Computed values

## BaGa2GeSe6 (space group P1, triclinic)
r²SCAN+rVV10 results
CV at 50 K: 101 J/(mol K)
CV at 100 K: 171 J/(mol K)
CV at 200 K: 222 J/(mol K)
CV at 298 K: 236 J/(mol K)
CV at 600 K: 246 J/(mol K)
CV at 1000 K: 248 J/(mol K)

## Sr2MnSi2O7 (space group P-421m)
r²SCAN+U results
equilibrium volume at 300 K: 14.43 A^3/atom
ρ(300 K): 3.82 g/cm^3
static bulk modulus: 91 GPa
bulk modulus (0 K): 88 GPa
bulk modulus (300 K): 87 GPa
isobaric heat capacity at 300 K: 217 J/(mol K)
experiment: volume = 14.21 Å³/atom (293 K, diffraction)

## Fe5ScTa4 (space group P4/mmm, tetragonal)
DFT (r2SCAN) results
E_above_hull: 68 meV atom⁻¹
cohesive energy (E_coh): 5.96 eV/atom
DOS(EF): 0.72 per eV per atom
γ_band: 16.9 mJ/(mol K²)
mass per unit volume: 11.96 g/cm^3
spin-orbit-corrected formation energy per atom: -0.053 eV/atom

## FeHfZn2 (space group Cmcm, orthorhombic)
DFT (r2SCAN) results
E_above_hull: 177 meV atom⁻¹
cohesive energy (E_coh): 3.55 eV/atom
DOS(EF): 0.60 per eV per atom
γ_band: 5.64 mJ/(mol K²)
mass per unit volume: 9.87 g/cm^3
spin-orbit-corrected formation energy per atom: -0.053 eV/atom

## Mg11YZn (space group C2/m, monoclinic)
DFT (r2SCAN) results
E_above_hull: 23 meV atom⁻¹
cohesive energy (E_coh): 1.93 eV/atom
DOS(EF): 0.36 per eV per atom
γ_band: 10.9 mJ/(mol K²)
mass per unit volume: 2.39 g/cm^3

## ordered Ba3As0.5P1.5 (space group R3, rhombohedral)
r²SCAN+rVV10 results
S_vib at 50 K: 47.0 J/(mol K)
S_vib at 100 K: 103.5 J/(mol K)
S_vib at 200 K: 179.0 J/(mol K)
S_vib at 298 K: 226.5 J/(mol K)
S_vib at 600 K: 312.5 J/(mol K)
S_vib at 1000 K: 376.0 J/(mol K)

## Ta2Co (space group I4/mcm), +1% biaxial strain in the (110) plane
PBEsol+DMFT results
linear specific heat coefficient γ: 6.282 mJ/(mol K²)

## Al3Hf3Ti2 (space group P6_3/mcm, hexagonal)
DFT (r2SCAN) results
E_above_hull: 14 meV atom⁻¹
cohesive energy (E_coh): 5.29 eV/atom
DOS(EF): 0.86 per eV per atom
γ_band: 16.24 mJ/(mol K²)
mass per unit volume: 7.91 g/cm^3
spin-orbit-corrected formation energy per atom: -0.390 eV/atom

## Zr4IrGa (space group P4/mcc)
DFT (r2SCAN) results
E_above_hull: 42 meV atom⁻¹
cohesive energy (E_coh): 6.06 eV/atom
DOS(EF): 1.09 per eV per atom
γ_band: 15.42 mJ/(mol K²)
mass per unit volume: 8.46 g/cm^3
spin-orbit-corrected formation energy per atom: -0.612 eV/atom

## MoNiZr2 (space group P4/mmm, tetragonal)
DFT (r2SCAN) results
E_above_hull: 94 meV atom⁻¹
cohesive energy (E_coh): 5.60 eV/atom
DOS(EF): 0.82 per eV per atom
γ_band: 7.72 mJ/(mol K²)
mass per unit volume: 8.01 g/cm^3

## Hf4InC2Te (space group P-6m2)
DFT (r2SCAN) results
E_above_hull: 50 meV atom⁻¹
cohesive energy (E_coh): 6.52 eV/atom
DOS(EF): 0.15 per eV per atom
γ_band: 2.88 mJ/(mol K²)
mass per unit volume: 11.57 g/cm^3
spin-orbit-corrected formation energy per atom: -0.853 eV/atom

## BrCl7Mn3 (space group P3m1, trigonal)
r²SCAN+U+rVV10 results
E_above_hull: 80 meV atom⁻¹
DOS(EF): 0.66 per eV per atom
γ_band: 17.2 mJ/(mol K²)
mass per unit volume: 3.07 g/cm^3